Mg2Hf4CN (P-3m1) was studied in r2SCAN, where its basal-plane resistivity due to electron-phonon scattering at room temperature equals 17.35 uOhm cm, its phonon resistivity ρ<sub>ph</sub> parallel to c at room temperature equals 69.27 uOhm cm, its electron-phonon coupling parameter equals 0.302 and its electronic mean free path at room temperature equals 7.771 nm. Within PBEsol, trigonal CTi<sub>2</sub> (R-3m) is found to have a basal-plane resistivity due to electron-phonon scattering at room temperature of 20.19 uOhm cm, a phonon resistivity ρ<sub>ph</sub> parallel to c at room temperature of 38.74 uOhm cm, an electron-phonon coupling parameter of 0.320 and an electronic mean free path at room temperature of 5.827 nm. Within r2SCAN, cubic O<sub>3</sub>Re (Pm-3m) (uniaxial [111] strain of +1.5%) is found to have a basal-plane resistivity due to electron-phonon scattering at room temperature of 6.218 uOhm cm, a phonon resistivity ρ<sub>ph</sub> parallel to c at room temperature of 5.927 uOhm cm, an electron-phonon coupling parameter of 0.235 and an electronic mean free path at room temperature of 22.39 nm. When unstrained O3Re (Pm-3m) is measured, the resistivity is 10 μΩ cm (300 K) and the resistivity is 6.95 μΩ cm (300 K). Within r2SCAN, LaYInGa (P4mm) is found to have a basal-plane resistivity due to electron-phonon scattering at room temperature of 46.24 uOhm cm, a phonon resistivity ρ<sub>ph</sub> parallel to c at room temperature of 67.70 uOhm cm, an electron-phonon coupling parameter of 0.472 and an electronic mean free path at room temperature of 4.654 nm. Sb<sub>2</sub>Zr (I4/mcm) was studied in r2SCAN (remark: doubtful), where its basal-plane resistivity due to electron-phonon scattering at room temperature equals 59.84 uOhm cm, its phonon resistivity ρ<sub>ph</sub> parallel to c at room temperature equals 51.77 uOhm cm, its electron-phonon coupling parameter equals 0.112 and its electronic mean free path at room temperature equals 17.69 nm. Within r2SCAN, AlAuNb (P6<sub>3</sub>/mmc) is found to have a basal-plane resistivity due to electron-phonon scattering at room temperature of 74.98 uOhm cm, a phonon resistivity ρ<sub>ph</sub> parallel to c at room temperature of 48.05 uOhm cm, an electron-phonon coupling parameter of 0.543 and an electronic mean free path at room temperature of 3.119 nm. AuNb<sub>2</sub>Pt (P4/mmm) was studied in r2SCAN, where its basal-plane resistivity due to electron-phonon scattering at room temperature equals 13.35 uOhm cm, its phonon resistivity ρ<sub>ph</sub> parallel to c at room temperature equals 17.67 uOhm cm, its electron-phonon coupling parameter equals 0.481 and its electronic mean free path at room temperature equals 7.232 nm. Within r2SCAN, Sc2PdAg (P4/mmm) is found to have a basal-plane resistivity due to electron-phonon scattering at room temperature of 16.98 uOhm cm, a phonon resistivity ρ<sub>ph</sub> parallel to c at room temperature of 17.67 uOhm cm, an electron-phonon coupling parameter of 0.451 and an electronic mean free path at room temperature of 5.006 nm.